Calculated properties

crystal & symmetry & system & functional & remark & result & experiment \\
\hline
ordered Zr$_{0.5}$Ti$_{0.5}$PdCuAl & P$\bar{4}$m2 & under uniaxial strain of +1.5% in the [001] direction & r²SCAN & - & mean transverse strain -0.620 % & - \\
Fe$_{4}$Pt$_{5}$Au & P4/mmm & - & r²SCAN & - & permittivity at 633 nm (ε1) -1.8; permittivity at 633 nm (ε2) 27 & - \\
CaLa$_{4}$Zn$_{5}$(1 1 0) surface & P4/mmm & 7.8 Å slab & r2SCAN+SOC & - & density of states within about 0.2 eV of the Fermi level 0.859 states/eV per atom & - \\
TiV$_{2}$O$_{4}$ & Fd$\bar{3}$m & - & r2SCAN+U & - & largest spin moment within a sphere 2.13 μB; best other order less best altermagnet -2.7 meV per magnetic atom & - \\
NbAuAl & I4mm & - & r²SCAN & - & permittivity at 633 nm (ε1) 1.6; permittivity at 633 nm (ε2) 24 & - \\
Sr$_{2}$PN$_{3}$ & Cmcm & - & r2SCAN shifted to the HSE06 gap & - & onset of direct absorption at 1 per μm 3.36 eV; computed onset above band gap 0.53 eV; onset of direct absorption at 10 per μm 4.14 eV; direct absorption at 589 nm 0.00 per μm; efficiency of an ideal solar cell 0.5 μm thick by direct absorption 1.8 % & - \\
Sc$_{2}$Te$_{3}$ & R$\bar{3}$ & - & r2SCAN shifted to the HSE06 gap with spin–orbit coupling & - & refractive index at 589 nm (across c) 4.09; refractive index at 589 nm (along c) 3.41 & - \\
MnFe$_{2}$O$_{5}$ & C2/c & - & r2SCAN+U & - & density 5.09 g/cm³; energy above competing phases 12 meV/atom & - \\
Ni$_{25}$Ge$_{9}$ & P$\bar{3}$ & - & r²SCAN & - & energy of formation -0.21 eV per atom & - \\
Cu$_{2}$SiS$_{3}$ & Cmc2$_{1}$ & - & mBEEF & doubtful: it includes the strain energy of another functional's geometry & energy of formation -0.49 eV per atom & - \\
Ge8Se7S & P-1 & F on Se's site, site 2i at 0.03 0.52 0.15, in the growth that favours it most & r2SCAN+rVV10 with HSE06 band edges & - & formation energy with Fermi level at valence band top (charge +1) 0.67 eV; formation energy with Fermi level at valence band top (charge 0) 1.64 eV; formation energy with Fermi level at valence band top (charge -1) 2.27 eV & - \\
Mg$_{2}$Au$_{4}$ZnAl & R$\bar{3}$m & - & r²SCAN & - & wavelength (dip in reflectance) 720 nm; reflectance (dip in reflectance) 70 % & - \\
W$_{2}$TiMoTe$_{8}$ & P3m1 & - & r2SCAN+rVV10 & - & density of states within about 0.4 eV of the Fermi level 0.231 states/eV per atom & - \\
B$_{4}$NP$_{2}$As(0 1 0) surface & Cm & 7.6 Å slab & PBEsol & - & surface electron affinity 4.56 eV & - \\
1T-MnTe2 & P-3m1 & - & PBEsol+DMFT & - & largest lasting moment of a d shell in the paramagnet 3.076 μB; largest instantaneous moment of a d shell 3.314 μB & - \\
In6NPAs4 & Pm & - & MACE-MPA-0 (machine-learned potential) & - & lowest optical phonon at the zone centre (negative if imaginary) 39.54 cm⁻¹ & - \\
Ru$_{3}$AuAl$_{4}$ & Pmmm & Ru-99 Mossbauer data & r²SCAN & - & mean isomer shift against Ru metal -0.49 mm/s & - \\
C16H15N5O & P-1 & - & r2SCAN+rVV10 & - & electron density of states mass 10 m_e; effective density of conduction states at 300 K 8e+20 per cm³; distance to the next conduction band 0.04 eV; hole density of states mass 18 m_e; effective density of valence states at 300 K 1.9e+21 per cm³; distance to the next valence band 0.02 eV & - \\
monoclinic HfO$_{2}$ & P2$_{1}$/c & - & r2SCAN+D3(BJ)-ATM & - & volume 11.5 Å³ per atom & volume 11.53 Å³/atom (diffraction) \\
MnF3 & C2/c & - & GW (G₀W₀@HSE06) & - & computed least direct gap 4.13 eV; computed band gap with spin-orbit coupling 4.13 eV; distance between the two spins' valence tops 3.19 eV; distance between the two spins' conduction bottoms 2.44 eV; quasiparticle weight at valence top 0.76; quasiparticle weight at conduction bottom 0.76 & - \\
ZnI$_{2}$ & - & isolated sheet & HSE06@PBE & - & electron affinity 3.70 eV & - \\
BiIn$_{4}$SnS$_{8}$ & R3m & - & r2SCAN+rVV10 & - & unscreened plasma energy of free electrons 2.12 eV; least unscreened plasma energy over polarisations 1.73 eV; lowest plasmon 15.45 eV; interband onset 0.71 eV; sunlight absorbed by an opaque piece 75 %; daylight through a 10 nm film 64 % & - \\
Ir$_{2}$Cd$_{3}$H$_{12}$ & P1 & - & r²SCAN & - & computed band gap 2.93 eV & - \\
BiGaCr$_{2}$S$_{6}$ & P2$_{1}$/m & temperature: 300 K & r²SCAN & - & lattice thermal conductivity 6.4 W/(m K); isotopically pure lattice thermal conductivity 6.5 W/(m K); lattice thermal conductivity in 100 nm grains 4.4 W/(m K); lattice thermal diffusivity 3.6 mm²/s; isochoric heat capacity 1.80 MJ/(m³ K); heat capacity weighted anharmonic linewidth percent of frequency 0.88 & - \\
Ca3ZnAl3Ga2 & P-62m & - & PBEsol & - & volume 20.7 Å³ per atom & - \\
Ga$_{6}$As$_{3}$P$_{2}$Sb & Cm & under uniaxial strain of +3% in the [001] direction & PET-MAD-S 1.6 (machine-learned potential) & - & energy relative to the unstrained cell 7.455 meV/atom; uniaxial stress, positive in tension 3.430 GPa & - \\
Y$_{2}$Nb$_{3}$Si$_{4}$ & P4$_{1}$2$_{1}$2 & - & r²SCAN & metallic, and in good metals electrons carry most of the heat & bulk over shear modulus 1.43; longitudinal sound speed 6.98 km/s; transverse sound speed 4.20 km/s; mean sound speed 4.65 km/s; Debye temperature 527 K; minimum lattice thermal conductivity 1.2 W/(m K) & - \\
Na$_{2}$MgZn$_{2}$Se$_{4}$ & C2/m & - & r²SCAN & - & mean Bader charge (Na) 0.87 e; mean Bader charge (Mg) 1.68 e; mean Bader charge (Zn) 0.77 e; mean Bader charge (Se) -1.24 e & - \\
IrAl$_{2}$ & Immm & - & LDA & - & lowest optical phonon at the zone centre (negative if imaginary) 174.8 cm⁻¹ & - \\
ordered Ta$_{0.25}$Nb$_{0.75}$Ru & I4/mmm & - & PBEsol & - & volume 15.4 Å³ per atom & - \\
SrGaTaO$_{5}$ & C2/c & Ta$_\text{Ga}$ defect & r2SCAN with HSE06 band edges & further charges may be stable & zero phonon line (hole capture at charge +1) 4.39 eV; relaxation energy (hole capture at charge +1) 1.35 eV; mean phonon energy (hole capture at charge +1) 71 meV; lower bound on the Huang Rhys factor (hole capture at charge +1) 18.9; classical barrier to nonradiative capture (hole capture at charge +1) 1.72 eV; emission peak if radiative (hole capture at charge +1) 3.04 eV & - \\
C28H24HgN2O2S2 & P-1 & - & HSE06 & - & computed band gap 4.01 eV & - \\